Simulation summary

* monoclinic Bi2 Cl1 La1 O4 (space group P21/c, monoclinic): r2SCAN magnetic moment 0.00 μ_B/atom
* MgIn3Ru4O16 (space group P2): r2SCAN ρ 6.24 g/cm^3, signed distance to the hull of all other phases (positive above) 27 meV per atom, cohesive energy 4.74 eV atom⁻¹, electronic density of states at the Fermi level N(EF) 0.14 per eV per atom
* C18H28FeN14O2Se2 (space group P-1): r²SCAN with spin–orbit coupling SOC-corrected r2SCAN band gap 2.67 eV
* rhombohedral Al3 Hf2 Ni1 (space group R-3m, rhombohedral): r2SCAN magnetic moment 0.00 μ_B/atom
* tetragonal zinc carbodiimide (space group I-42d, tetragonal), Li_{Zn}, equilibrated with the crystal's decomposition phases: r²SCAN with HSE06 band edges (remark: further charges may be stable) defect formation energy E^f for a mid-gap Fermi level 0.72 eV
* monoclinic Cs2 Cu4 La4 S9 (space group C2/m, monoclinic): r²SCAN+rVV10 barycentre of the filled part of the Cu 3d band referenced to the valence band edge Ev -1.87 eV, S 3p PDOS per atom integrated over occupied states 4.8, barycentre of the filled part of the S 3p band referenced to the valence band edge Ev -2.95 eV
* tetragonal Al4 Ba2 Ga3 In1 (space group P-4m2, tetragonal): r2SCAN electronic density of states at the Fermi level N(EF) 0.21 per eV per atom
* monoclinic Br6 Cs3 Np1 (space group P21/c, monoclinic): r²SCAN+U E_VBM − E_VBM(opposite spin) 1.59 eV, width of the fully spin-polarized energy window above the CBM 0.73 eV
* Y2Co3RuGe4 (space group P-4m2): PET-OMat-S (machine-learned potential) lowest zone-center optical phonon frequency (negative if imaginary) 78.92 1/cm
* tetragonal Hg1 Mg1 Se2 (space group P-4m2, tetragonal): B3LYP+SOC maximum phonon frequency at Γ (simulation cell) 263.4 1/cm
* triclinic Ca7 Li1 O16 (space group P1, triclinic), (100) slab: r2SCAN (remark: may be polar) surface formation energy 0.51 J m⁻²
* monoclinic Ba2 O16 Te7 (space group C2, monoclinic): PBE0 cell volume per atom 17.7 Å³/atom
* tetragonal Ba2 Hf2 O7 Sr1 (space group I4/mmm, tetragonal), hole carriers: HSE06 with spin–orbit coupling Seebeck coefficient S at room temperature and doping concentration 1e+18 cm⁻³ 759 μV/K, Seebeck coefficient S at room temperature and doping concentration 1e+19 cm⁻³ 561 μV/K, Seebeck coefficient S at room temperature and doping concentration 1e+20 cm⁻³ 366 μV/K, Seebeck coefficient S at room temperature and doping concentration 1e+21 cm⁻³ 188 μV/K
* trigonal Ge1 O6 Sr1 Te1 (space group P312, trigonal), H_{i}: r²SCAN with HSE06 band edges zero-phonon line (ZPL) for hole capture at q = -1 4.00 eV, relaxation energy for hole capture in charge state -1 1.23 eV, average vibrational quantum for hole capture by a center of charge -1 55 meV, lower bound on the electron–phonon coupling strength (Huang–Rhys S) for hole capture at defect charge -1 22.2, classical barrier for nonradiative hole capture in charge state -1 1.56 eV, peak emission energy Eem for hole capture at charge -1 (if radiative) 2.77 eV
* PbMnVO5 (space group Pbam), temperature: 300: r2SCAN (remark: without scattering by spins) max. principal κL (300 K, BTE, r2SCAN) 2.33 W/(m·K), mean κ_lat at room temperature with no phonon–isotope scattering (r2SCAN phonon BTE) 1.99 W/(m·K), phononic thermal conductivity κph parallel to the crystallographic a axis at room temperature from the BTE at the r2SCAN level 1.96 W/(m·K), κL along b at room temperature (r2SCAN, phonon BTE) 1.66 W/(m·K), κL,c(300 K) from DFT (r2SCAN) + phonon BTE 2.33 W/(m·K)
* hexagonal B2 Fe3 U1 (space group P6/mmm, hexagonal), biaxially strained by +3% in the (0001) plane: rSCAN cell volume per atom 10.9 Å³/atom; vs experimental value: unstrained B2 Fe3 U1 (P6/mmm): volume 11.04 Å³/atom (diffraction)
* monoclinic Ge1 K3 Te3 (space group C2/c, monoclinic): r²SCAN+rVV10 B/G ratio 1.35, longitudinal sound velocity vL 2.67 km s⁻¹, shear wave velocity 1.63 km s⁻¹, average speed of sound 1.80 km s⁻¹, Debye characteristic temperature 161 K, minimum lattice thermal conductivity κ_min 0.30 W/(m·K)
* Cr3MnIn2 (space group P4mm): MACE-MPA-0 (machine-learned potential) E_form 0.19 eV atom⁻¹
* trigonal Al2 Ba1 O8 Sn2 (space group P-3, trigonal): LAK cell volume per atom 17.5 Å³/atom
* orthorhombic As1 Hf3 N1 (space group Cmcm, orthorhombic): r2SCAN avg. Bader vol. (Hf) 15.0 Å^3, avg. Bader vol. (As) 22.8 Å^3, avg. Bader vol. (N) 12.2 Å^3
* rhombohedral In2 N5 Sc2 Y1 (space group R-3m, rhombohedral), biaxially strained by -1.5% in the (0001) plane: r2SCAN lowest zone-center optical phonon frequency (negative if imaginary) 83.95 1/cm, direction-averaged lattice contribution to the thermal conductivity at room temperature 12.36 W/(m·K), phonon thermal conductivity perpendicular to the c-axis at room temperature 14.59 W/(m·K), κL,c(300 K) 7.920 W/(m·K), direction-averaged lattice contribution to the thermal conductivity at room temperature with every element isotopically pure 12.38 W/(m·K)
* monoclinic Ni2 Pd3 Ti4 (space group C2/m, monoclinic): r2SCAN ρλ along the worst axis 18.6 ×10⁻¹⁶ Ω m², current spin polarisation P -6 %
* Ba3Mn2O5 (space group Immm): PBEsol+DMFT largest paramagnetic-state d-shell local moment at long times 4.677 μ_B, largest instantaneous d-shell magnetic moment 4.712 μ_B
* hexagonal La1 Mg1 Sn1 (space group P63/mmc, hexagonal): r2SCAN Vzz at the Mg nucleus 0.63 ×10²¹ V/m², ηQ(Mg) 0.00, absolute value of the nuclear quadrupole coupling constant of magnesium 3.02 MHz, highest-frequency Mg NQR line 0.906 MHz, Vzz at the Sn nucleus 0.73 ×10²¹ V/m², ηQ(Sn) 0.00